DFT results

r2SCAN+rVV10 gives InSbS2 (R-3m) an Im ε_inter at ħω = 3 eV of 11 and an Im ε_inter at ħω = 5 eV of 8.8.
DFT-r2SCAN predicts that LaBiCu2O4 (P-3m1) has a ΔHf of -1.73 eV/atom.
DFT-r2SCAN gives Ti9GaAl2 (P4/mmm) a plasma energy of 2.71 eV, an RMS Fermi velocity of 2.27 ×10⁵ m/s, a lowest plasma frequency ωp of 2.56 eV and a plasma frequency along the direction where it is highest of 2.79 eV.
DFT-r2SCAN predicts that RaGa2O4 (P6322) has a Ga–O nearest-neighbor distance of 1.83 angstrom and a Ra–O nearest-neighbor distance of 2.94 angstrom.
r2SCAN+rVV10 predicts that C15H9Br3N2O2 (P1) has a ΔHf of -0.09 eV/atom.
DFT-r2SCAN gives Pd3Cu2Ag (P4/mmm) an unscreened Drude plasma frequency ħω_p of 6.39 eV, an unscreened plasma energy (minimum over polarisation directions) of 5.77 eV, a Q_LSP (−ε′/ε″) at 633 nm of 0.45, a percentage of solar radiation absorbed by an opaque slab of 34 %, a luminous transmittance of a 10 nm thick film of 29 % and a width of the hyperbolic frequency range of 0.00 eV.
r2SCAN+rVV10 predicts that GeS (P4/m) has a mean atomic volume of 25.1 A^3/atom. Experimentally, GeS (Pnma) has a volume of 20.48 Å³/atom (diffraction).
r2SCAN+rVV10 gives α-HfMo2O8 a ΔHf of -2.56 eV/atom.
DFT-HSE06 predicts that ordered Cs0.5K0.5InO (Cm) (remark: without LO-TO splitting) has a highest optical phonon frequency at Γ of 398 cm-1.
DFT-r2SCAN predicts that ZnTi6N4 (Cmcm) has a r2SCAN superconducting coherence length in the clean limit of 399 nm, an intrinsic London penetration depth calculated with r²SCAN of 87 nm, a twice the first moment of the Eliashberg function α²F(ω) in r2SCAN of 634 meV² and a logarithmic average phonon frequency ω_log of 31.2 meV.
DFT-r2SCAN gives Sm2O2S (P-3m1) (remark: 4f levels left out) a calculated Eg (direct) of 3.80 eV.
r2SCAN+SOC gives C4H16I4N2O2Sn (P21/c) a r2SCAN Eg w/ SOC of 1.03 eV.
DFT-r2SCAN gives ordered MgSn0.5Si0.5P2 (I-4) a max. polar LO freq. of 488 cm-1.
DFT-r2SCAN gives Sr2MnN3 (Cmce) a B0 of 97 GPa.
DFT-PBEsol gives CuGe2As3 (Imm2) (remark: metallic, and in good metals electrons carry most of the heat; the lattice part leaves out scattering by electrons, so may be too high) a frequency of the lowest Γ-point optical mode (negative values denote imaginary frequencies) of 63.42 cm-1, an orientation-averaged phonon thermal conductivity at 300 K of 16.29 W/mK and an average κL at 300 K (isotopically pure) of 16.63 W/mK.
r2SCAN+SOC gives p-type transport in chalcopyrite ZnSiAs2 (I-42d) a maximum power factor divided by relaxation time at 300 K of 9.5 ×10¹⁰ W/(m K² s), a maximum power factor divided by relaxation time at 600 K of 34 ×10¹⁰ W/(m K² s) and a maximum power factor divided by relaxation time at 900 K of 65 ×10¹⁰ W/(m K² s).
DFT-r2SCAN predicts that Ca2LaNbO6 (R3) (remark: signs depend on the cell's orientation) has a second-order non-linear optical coefficient d33 of -7.57 pm/V, a second-order non-linear optical coefficient d22 of 2.60 pm/V, a second-order non-linear optical coefficient d11 of -1.81 pm/V and a second-order non-linear optical coefficient d31 of -0.63 pm/V.
r2SCAN+rVV10 predicts that BaZr2Se4 (Cmcm) has a N_5d(EF) of Ba in states/(eV·Ba atom) of 0.057, a N_4d(EF) of Zr in states/(eV·Zr atom) of 1.10 and a N_4p(EF) of Se in states/(eV·Se atom) of 0.071.
r2SCAN+SOC gives tetragonal VIr a magnetocrystalline anisotropy coefficient of 2.05 MJ/m³ and an anisotropy energy E_ani of 0.35 meV per magnetic atom.
r2SCAN+SOC predicts that conduction electrons in half-Heusler FeTiTe (remark: The undoped crystal's own electrons and holes change the coefficient by 10 μV/K or more up to 10¹⁸ per cm³ at 900 K, and the second set's often at heavier doping and lower temperature too. Those values hang on the gap, and on giving electrons and holes the same relaxation time. r2SCAN usually makes a gap too narrow) has a maximum power factor divided by relaxation time at 300 K of 11 ×10¹⁰ W/(m K² s), a maximum power factor divided by relaxation time at 600 K of 41 ×10¹⁰ W/(m K² s) and a maximum power factor divided by relaxation time at 900 K of 73 ×10¹⁰ W/(m K² s).
DFT-r2SCAN predicts that Cu2GeTeSe2 (Imm2) has a ΔHf of -0.24 eV/atom.
r2SCAN shifted to the HSE06 gap gives Rb2Pd3ZrS6 (Fmmm) a zero-frequency electronic refractive index of 2.52, an optical dielectric constant of 6.35, an index of refraction at 589 nm of 2.81, a static electronic birefringence of 0.201, a 589 nm birefringence of 0.333 and an optical absorption edge at 1 μm⁻¹ (direct transitions only) of 2.70 eV.
r2SCAN+D3(BJ) gives C26H26S2 (P-1) (under 3 GPa) a distance from carbon to the furthest atom in its first coordination sphere of 1.493 angstrom and a ΔV/V0 of -14.59 %.
DFT-r2SCAN gives ScHfTi2N4 (P2/m) a ΔHf of -1.99 eV/atom.